With r²SCAN+rVV10, we obtain for B:H glass (20 at.% H, 1.748 g/cm3) (remark: a learned potential made the glass; the alloy has partly unmixed; this method failed its lab check; its conductivities tend to be low) a thermal conductivity (Allen-Feldman, 300 K) of 0.845 W/(m·K) and a 300 K thermal diffusivity of 0.384 mm²/s.

With r²SCAN+U, we obtain for monoclinic NiMnO2F2 [P2/c, monoclinic] a vibrational Helmholtz free energy at 50 K of 69 meV per atom, a vibrational Helmholtz free energy at 100 K of 68 meV per atom, a vibrational Helmholtz free energy at 200 K of 61 meV per atom, a vibrational Helmholtz free energy at 298 K of 47 meV per atom, a vibrational Helmholtz free energy at 600 K of -32 meV per atom and a vibrational Helmholtz free energy at 1000 K of -192 meV per atom.

With r2SCAN, we obtain for triclinic Sm2Cu(SO4)2(TeO3)2 [P-1, triclinic] an elastic stiffness constant C45 of 7.1 GPa, an elastic stiffness constant C46 of -4.0 GPa and an elastic stiffness constant C56 of 3.5 GPa.

With r²SCAN+rVV10, we obtain for triclinic CsCuScBr6 [P1, triclinic] an electron band mass of 5.40 m_e.

With Boltzmann equation in r²SCAN, we obtain for tetragonal CuGa2AsSe2 [I-4m2, tetragonal] a proportion of κL due to wave-like phonon tunnelling at room temperature (Boltzmann equation, r2SCAN) of 1.12 %, a r2SCAN anisotropy ratio (max/min) of the lattice thermal conductivity κL at room temperature of 1.49, a smallest principal value of the lattice thermal conductivity tensor at room temperature calculated with the r²SCAN functional of 7.19 W/(m·K), a mode-averaged phonon linewidth normalized by frequency at room temperature with the r2SCAN meta-GGA of 1.5 % and an average κL at room temperature (BTE, r2SCAN) of 9.54 W/(m·K).

With r²SCAN with HSE06 band edges, we obtain for Cd vacancy in Cd2BeO3 [Cmc21] an unpaired-spin count for q = +2 of 0.00, an unpaired-spin count for q = -1 of 1 and an unpaired-spin count for q = -2 of 0.00.

Calculations on orthorhombic SrNb6O16 [Amm2, orthorhombic] with HSE06 yield a calculated minimum direct band gap of 3.79 eV and a calculated fundamental gap including spin–orbit effects of 3.13 eV.

Calculations on BaRh2Zn [Pmmn] with r2SCAN yield a n(Ba 5p) per atom summed over filled states of 6.0, an occupied Ba 5p band centre relative to EF of -13.61 eV, a n(Rh 4d) per atom summed over filled states of 8.6, an occupied Rh 4d band centre relative to EF of -2.15 eV, a n(Zn 3d) per atom summed over filled states of 10 and an occupied Zn 3d band centre relative to EF of -7.06 eV.

Calculations on monoclinic ZnSe [Cm, monoclinic] with HSE06 yield a volume per atom of 23.2 Å^3/atom. In experiments on ZnSe (F-43m), the volume is 22.55 Å³/atom (diffraction).

Calculations on a V(Sr) center in tetragonal Sr2TiO3F2 [P4/nmm, tetragonal] (2c lattice site at (0.25, 0.25, 0.4) in reduced coordinates) with r²SCAN with HSE06 band edges (remark: further charges may be stable) yield an unpaired-spin count for q = -1 of 1 and an unpaired-spin count for q = -2 of 0.00.

With r²SCAN + spin-orbit coupling, we obtain for triclinic CrV(PO4)2F2 [P-1, triclinic] a magnetocrystalline anisotropy constant of 0.028 MJ/m³, a magnetic anisotropy energy (MAE) of 0.028 meV per magnetic atom and a spin magnetization μ₀M of 0.21 T.

Calculations on triclinic AgMnF6 [P-1, triclinic] with HSE06 yield a largest absolute integrated magnetization in any Mn atomic sphere of 2.49 μ_B and a largest absolute integrated magnetization in any Ag atomic sphere of 0.66 μ_B.

Calculations on ScFe4B2 [Cmmm] with r2SCAN yield a mean Bader basin volume V_Bader of Sc of 9.3 Å^3, a mean Bader basin volume V_Bader of Fe of 11.3 Å^3 and a mean Bader basin volume V_Bader of B of 10.4 Å^3.

Calculations on a monoclinic TiV5(110) slab [C2/m, monoclinic] (slab thickness = 14.5 Å) with LDA yield a work function φ of 4.15 eV.

With r2SCAN, we obtain for orthorhombic Ta2Zn3Al3 [Pmmm, orthorhombic] a ρλ along the worst axis of 15.6 ×10⁻¹⁶ Ω m².

With r2SCAN, we obtain for rhombohedral SrTi(BO3)2 [R-3, rhombohedral] (absolute temperature 600 K) a 50% thermal conductivity accumulation frequency of 72 cm⁻¹ and a 90% thermal conductivity accumulation frequency of 342 cm⁻¹.

Calculations on trigonal Li2ZrF6 [P-31m, trigonal] with vdW-DF2 yield a lattice parameter along the a axis of 5.048 angstrom and a unit-cell edge length c of 4.726 angstrom. In experiments on Li2ZrF6 (P-31m), a = 4.973, c = 4.658 Å (diffraction).

Calculations on orthorhombic BaBiO(BO3) [Pna21, orthorhombic] with r2SCAN yield an energy gain on self-trapping of an excess electron of 1.32 eV and a self-trapped electron level depth of 3.24 eV.

Calculations on RhPtBi6 [C2/m] with r²SCAN+rVV10 yield an average net Bader charge per Rh atom of -0.57 e, an average net Bader charge per Pt atom of -0.85 e and an average net Bader charge per Bi atom of 0.24 e.

Calculations on a β-SrSi2(101) slab (Sr-terminated, with Si beneath) with r2SCAN yield a work function φ of 2.28 eV.

With r2SCAN, we obtain for tetragonal MgAg5In2 [I4/mmm, tetragonal] an imaginary part of the dielectric constant due to interband transitions at 0.5 eV of 59, an imaginary part of the dielectric constant due to interband transitions at 0.75 eV of 21, an imaginary part of the dielectric constant due to interband transitions at 1 eV of 25, an imaginary part of the dielectric constant due to interband transitions at 1.25 eV of 32, an imaginary part of the dielectric constant due to interband transitions at 1.5 eV of 21 and an imaginary part of the dielectric constant due to interband transitions at 2 eV of 7.9.

Calculations on tetragonal BaPdSb [I41md, tetragonal] with r²SCAN+rVV10 yield a L* of 70, a color coordinate a* of -3, a CIELAB b* of 16 and a chroma C* of 16.

With r2SCAN, we obtain for a cubic Sr(110) slab [Fm-3m, cubic] (Sr-terminated, with Sr beneath) a scalar surface stress ½ Tr f (positive if tensile) of 0.2 N/m.

Calculations on Nd on the Cu site in tetragonal CuGa₂AsS₂ [No. 119] with r²SCAN with HSE06 band edges (remark: further charges may be stable) yield a zero-phonon line for hole capture in charge state 0 of 0.95 eV, a Franck-Condon shift dFC for capture of a hole by a center of charge 0 of 0.62 eV, a mean phonon energy of the q → q + 1 hole-capture transition with q = 0 of 22 meV, a Huang–Rhys factor (lower bound) for hole capture in the 0 charge state of 28.6 and a ΔEb (classical, nonradiative hole capture, q = 0) of 0.04 eV.